Simulation summary

r2SCAN meta-GGA predicts that ZrTiPt2Sn2 (space group Pm) has a Zr 4d orbital occupancy per atom of 3.0, an occupied Zr 4d band center relative to the valence band maximum of -2.28 eV, a Ti 3d orbital occupancy per atom of 2.8, an occupied Ti 3d band center relative to the valence band maximum of -1.61 eV, a Pt 5d orbital occupancy per atom of 8.9 and an occupied Pt 5d band center relative to the valence band maximum of -3.91 eV.

When Ni2Si (Pnma) is measured, the plasma energy is 2.4 eV (optical). r2SCAN meta-GGA gives Ni2Si (dinickel silicide) (space group P-62m) a ħΩ_p of 4.1 eV, a Fermi-surface rms of the electron group velocity of 0.47 ×10⁶ m/s, an ω_log of 20 meV, a λ-weighted rms phonon frequency √⟨ω²⟩ of 25 meV, a λ⟨(ħω)²⟩ of 130 meV² and a phonon energy at 50% of the integrated e-ph coupling strength λ of 21 meV.

r2SCAN meta-GGA predicts that MgNi2Ga2 (space group P-3m1) has a plasma energy of 5.99 eV, a root-mean-square Fermi velocity of 6.86 ×10⁵ m/s, an interconnect figure of merit ρλ of 9.60 ×10⁻¹⁶ Ω m², a min. plasma freq. of 5.82 eV, a Drude plasma energy (maximum over directions) of 6.31 eV and a resistivity–mean free path product along the best axis of 9.19 ×10⁻¹⁶ Ω m².

When SrSb2O6 (P-31m) is measured, the volume is 14.35 Å³/atom (294 K, diffraction). MACE-MPA-0 (machine-learned potential) predicts that PbSb2O6-type SrSb2O6 (space group P-31m) has a volume of 15.0 Å3/atom.

r2SCAN meta-GGA predicts that triclinic EuMo6S8 (010) (half a plane of Eu termination above S) has a local magnetic moment of the topmost Eu atoms of 6.59 μB.

DFT (PBEsol) predicts that Pd5Al (space group C2/m) has a K_0 of 197 GPa.

In the lab, YAl3(BO3)4 (R32) shows a static permittivity of 11.1 (along c, 295 K, parallel-plate capacitor). r2SCAN meta-GGA gives YAB (YAl3(BO3)4) (space group R32) an orientationally averaged static dielectric constant ε(0) of 10.0, a mean polar phonon frequency of 74 meV and a mean phonon frequency of 73 meV.

r²SCAN+rVV10 with HSE06 band edges gives a substitutional lithium impurity at the cadmium site (Li_Cd) in AgCuCdSnSe4 (space group I-4) (under the most favorable growth conditions for the defect) an E_form (E_F at midgap) of 0.31 eV.

r²SCAN+SOC predicts that n-type carriers in Sr2TeF2 (space group I4/mmm) has a Seebeck coefficient at 600 K and a carrier concentration of 1e+18 cm⁻³ of -682 μV K⁻¹, a Seebeck coefficient at 600 K and a carrier concentration of 1e+19 cm⁻³ of -484 μV K⁻¹, a Seebeck coefficient at 600 K and a carrier concentration of 1e+20 cm⁻³ of -288 μV K⁻¹ and a Seebeck coefficient at 600 K and a carrier concentration of 1e+21 cm⁻³ of -104 μV K⁻¹.

r2SCAN meta-GGA predicts that Hf3PdAl3 (space group Cmcm) has an EFG tensor eigenvalue V_zz for Pd of -7.33 ×10²¹ V/m², a palladium electric field gradient (EFG) asymmetry parameter of 0.56, an absolute value of the nuclear quadrupole coupling constant of palladium of 117 MHz and a highest-frequency Pd NQR line of 33.3 MHz.

r²SCAN+rVV10 predicts that Al3Te3I (space group Pnma) has a formation energy from the elements of -0.55 eV/atom.

revPBE0 gives SrB2Te4 (space group Cccm) a calculated band gap of 1.82 eV.

r2SCAN meta-GGA predicts that baddeleyite-type titanium dioxide (space group P21/c) (T = 600 K) has a 3rd-order/2nd-order force ratio in percent for thermal displacements with classical statistics of 17, a 4ph percentage of the scattering rate of heat-carrying modes of 9 and a percentage of κ_lat carried by phonon coherences of 22.

r2SCAN meta-GGA predicts that Mg2PtAu4 (space group I4/mmm) has an average net Bader charge per Mg atom of 1.63 e, an average net Bader charge per Pt atom of -0.84 e and an average net Bader charge per Au atom of -0.60 e.

HSE06 hybrid DFT predicts that Ga2TeSeS (space group Cc) has a calculated E_g^dir of 2.30 eV.

DFT (PBEsol) predicts that La2Cu3ZnSn4 (space group P-4m2) ((001) biaxial strain, ε = -0.75%) has a calculated band gap of 0.00 eV.

r2SCAN meta-GGA predicts that a neutral vacancy on the germanium sublattice (V_Ge) in Zn2Ge3O8 (space group P4332) (germanium chemical potential at its upper limit) has a defect formation energy of 9.75 eV.

r2SCAN meta-GGA gives HfTaMnFe (space group F-43m) a K_0 of 216 GPa.

r²SCAN with HSE06 band edges predicts that a substitutional carbon impurity at the bismuth site (C_Bi) in Hf2RuPdBi2 (space group I-42d) (under the most favorable growth conditions for the defect) (remark: further charges may be stable) has an E_f(q = +3, E_F = E_VBM) of 6.24 eV, an E_f(q = +2, E_F = E_VBM) of 6.19 eV, an E_f(q = +1, E_F = E_VBM) of 6.36 eV and an E_f(q = 0, E_F = E_VBM) of 6.81 eV.

r2SCAN meta-GGA gives Y2Cu2O2TeSe (space group P4mm) a m_n* parallel to the (001) plane of 0.31 m_e and an effective electron mass in the c direction of 0.59 m_e.

DFT (PBEsol) gives KBaAgHfS4 (space group P-42c) a threshold energy for strong absorption (10 per micrometer) of 2.550 eV, a reflectance (589 nm) of 23.10 %, a RI at 589 nm of 2.840, an extinction coefficient at 589 nm of 0.168, a RI at 193 nm of 1.911 and an extinction coefficient at 193 nm of 1.595.

r²SCAN+rVV10 predicts that amorphous SiO2-ZrO2-La2O3-P2O5 (24.1 mol% ZrO2, 8 mol% La2O3 and 6.9 mol% P2O5, balance SiO2) (remark: a learned potential made the glass) has an ε_∞ of 2.87 and an ε_s of 9.46.

r2SCAN meta-GGA gives Mg2ZrNi9 (space group R-3m) a Zr 4d orbital occupancy per atom of 3.1, a normalized first moment of the occupied Zr 4d projected density of states about E_F of -2.86 eV, a Ni 3d orbital occupancy per atom of 8.9 and a normalized first moment of the occupied Ni 3d projected density of states about E_F of -2.08 eV.

SevenNet-0 (machine-learned potential) predicts that NbS (niobium monosulfide) (space group P-6m2) ((10-10) biaxial strain, ε = +2%) has a lowest zone-center optical phonon frequency (negative if imaginary) of 188.2 1/cm.

HISS predicts that Mg4SSe2Te (space group Pmm2) has a calculated direct band gap of 3.233 eV, a shear modulus (VRH average) of 17.45 GPa, an isotropic Young's modulus in the Voigt–Reuss–Hill (VRH) scheme of 46.85 GPa, a Poisson's ratio ν_H in the Hill approximation of 0.343, a v_L (polycrystal) of 4.768 km/s and a S-wave velocity of the polycrystalline material of 2.333 km/s.

r²SCAN+rVV10 gives zirconium(0001) (P63/mmc) on top of gallium selenide (0001) (P-6m2) (remark: this method failed a lab check: work of separation) a work of separation (WoS) of 1.69 J m-2.

r2SCAN meta-GGA predicts that Ag2HgSF2 (space group Cmcm) has a m*_DOS (electrons) of 0.43 m_e, a conduction band effective density of states N_c at 300 K of 7.1e+18 cm^-3, an E_CB2 − E_CB1 of 1.68 eV, a valence-band hole effective mass of 1.8 m_e, a density-of-states mass m_d* for holes of 2.4 m_e and a VB effective density of states at 300 K of 9.2e+19 cm^-3.

r2SCAN meta-GGA gives K2PbTa2O7 (space group I4/mmm) a hole effective mass m_h* harmonically averaged over directions of 1.083 m_e.

r2SCAN meta-GGA gives LaZn2Ga4 (space group Cmmm) a calculated band gap of 0.00 eV.

r²SCAN+U gives Na2MnO2 (space group C2/c) a m_e* (23° from c*) of 0.42 m_e and an effective mass of electrons in the plane perpendicular to that direction of 0.40 m_e.

the study of a defect (r²SCAN+rVV10, along one configuration coordinate) gives Mn on In's site in CdInPS (space group R3m) a FWHM of the defect emission band at 300 K of 0.29 eV and a Huang–Rhys parameter S of the defect center of 8.3.

r2SCAN meta-GGA gives the (110) surface of Y2Co2In (space group Cmmm) (ending in Y over Co) a perpendicular relaxation of the outermost yttrium atoms away from the slab's central plane of -0.20 Å.